* Al2MgN4Sn [I-42m]: HSE06 calculated E_g^dir 3.38 eV, calculated E_g (with SOC) 3.37 eV
* Ruddlesden–Popper O7Sr3Ti2 [I4/mmm], on the r2SCAN structure: HISS calculated E_g^dir 4.47 eV
* K3NpO4(OH)2·2H2O [P2_1/c]: HSE06 calculated E_g^dir 3.71 eV, calculated E_g (with SOC) 3.32 eV, calculated minimum direct band gap with spin-orbit coupling 3.32 eV
* Mg2MnO4 [Cmmm]: r²SCAN+U calculated E_g^dir 3.26 eV
* F6RhYb [Fm-3m]: HSE06 calculated E_g^dir 4.01 eV
* As2BaLi4 [R-3m]: HSE06 calculated E_g^dir 1.79 eV, calculated E_g (with SOC) 1.15 eV
* Cs4Se9Sn3Sr [R3]: HSE06 calculated E_g^dir 2.62 eV, calculated E_g (with SOC) 2.57 eV
* EuLiO9P3 [P-1]: HSE06 calculated E_g^dir 3.10 eV
* AgCu2SbSe4 [I-42m]: HSE06 calculated E_g^dir 0.29 eV, calculated E_g (with SOC) 0.22 eV
* Cl6HIrK [P1]: HSE06 calculated E_g^dir 1.50 eV
* Ag2Br6CaHg [R3]: r²SCAN+rVV10 calculated E_g^dir 1.35 eV, calculated E_g (with SOC) 1.35 eV
* AgLiS [Fddd]: HSE06 calculated E_g^dir 2.23 eV, calculated E_g (with SOC) 2.21 eV
* MgMnO6U [P4_2nm]: r²SCAN+U calculated E_g^dir 1.89 eV, calculated E_g (with SOC) 1.64 eV
* alpha-B2CuO6Sr2: HSE06 calculated E_g^dir 4.32 eV
* Al2As4MgSn [I-42m]: HSEsol calculated E_g^dir 1.97 eV, calculated E_g (with SOC) 1.78 eV, crystallographic density D_x 4.19 g/cm^3, energy above the lowest-energy combination of other phases 12 meV atom⁻¹
* CrOCl [Pmmn]: LAK calculated E_g^dir 2.06 eV; vs experiment: band gap 2.8 eV (bulk)
* AlCdPoSb [R3m]: r²SCAN+rVV10 calculated E_g^dir 0.64 eV, calculated E_g (with SOC) 0.00 eV
* InLiPtTi [F-43m]: HSE06 calculated E_g^dir 1.95 eV
* C14H12CdO7 [Ima2]: r²SCAN+rVV10 calculated E_g^dir 3.52 eV
* CoO24P6V3 [P1]: r²SCAN+U calculated E_g^dir 1.57 eV
* RbTaWO6 [Ima2]: HSE06 calculated E_g^dir 4.95 eV, calculated E_g (with SOC) 4.67 eV, calculated minimum direct band gap with spin-orbit coupling 4.77 eV; vs experiment: RbTaWO6 (Fd-3m): band gap 3.8 eV (powder)
* BiPu2S6Tl3 [C2/m]: HSE06 calculated E_g^dir 1.83 eV
* CsInTe2 [C2/c]: BEEF-vdW calculated E_g^dir 1.30 eV
* C9H10N4O2S [P-1]: HSE06 calculated E_g^dir 3.92 eV, calculated E_g (with SOC) 3.86 eV
* As2CsPRb [Fmmm]: r²SCAN+rVV10 calculated E_g^dir 0.76 eV
* ScIn(PO4)2 [C2/m]: HSE06 calculated E_g^dir 5.68 eV, calculated E_g (with SOC) 5.60 eV, crystallographic density D_x 4.00 g/cm^3, energy above the lowest-energy combination of other phases 20 meV atom⁻¹
* ilmenite-type zinc metagermanate: r²SCANh calculated E_g^dir 4.45 eV, calculated E_g (with SOC) 4.27 eV, crystallographic density D_x 6.33 g/cm^3, energy above the lowest-energy combination of other phases 17 meV atom⁻¹
* Ca2K3NpSe6 [C2/m]: HSE06 calculated E_g^dir 1.47 eV
* tetradymite-type Bi2Te2Se [R-3m]: HSE06 calculated E_g^dir 0.56 eV, calculated E_g (with SOC) 0.30 eV; vs experiment: band gap 0.3 eV (kawazulite, rhombohedral tetradymite-type, single crystal, 295 K, infrared reflectance with Kramers-Kronig analysis)
* C18H10Cl6N4 [C2/c]: r²SCAN+rVV10 calculated E_g^dir 1.57 eV
* CDy2F2 [P-3m1]: HSE06 (remark: 4f levels left out) calculated E_g^dir 2.05 eV
* ClTe2Tl5 [I4/mcm]: HSE06 calculated E_g^dir 0.24 eV, calculated E_g (with SOC) 0.09 eV, calculated minimum direct band gap with spin-orbit coupling 0.10 eV